Formula	Symmetry	System	experiment	Method	Calculated band gap [eV]
Al2PSb	P-4m2	+1% uniaxial strain along [100]	-	PBEsol	0.50
titanium tin oxide (TiSnO4)	P2/c	-	-	PBEsol	2.68
copper monotelluride	P6_3/mmc	-	-	r²SCAN+rVV10	0.00
TiTa2C3	P-3m1	on the lattice of ZrTa2C3	-	PBE	0.00
sodium cadmium oxide (Na2CdO2)	C2/c	-	-	HSE06	2.33
barium platinum silicide (Ba4Pt5Si3)	R3	-	-	PBE	0.00
PdAuGaSb	P3m1	on the lattice of PdAuSnSb	-	WC	0.00
rubidium tin oxide (Rb2Sn2O3)	Pmn2_1	-	-	HSE06	3.34
GaGeO5Y	Pbam	-	-	HSE06	5.32
Sc2InN3	P-3m1	-	-	HSEsol	2.08
ScTiCrB6	Pmma	-	-	PBE	0.00
1T-Li2MnO2	-	-	-	r²SCAN	2.95
silicon phosphide	R-3m	-	SiP (Cmc21): band gap 1.71 eV	r²SCAN+rVV10	0.69
BaNaPo3	Cmcm	NM calculation	-	r²SCAN+rVV10	0.00
InGaS2	-	sheet, two layers, parallel, S over a hollow	-	HSE06	2.38
ordered Sc0.5Al0.5N	P4/mmm	P = 9 GPa	-	PBE0	2.48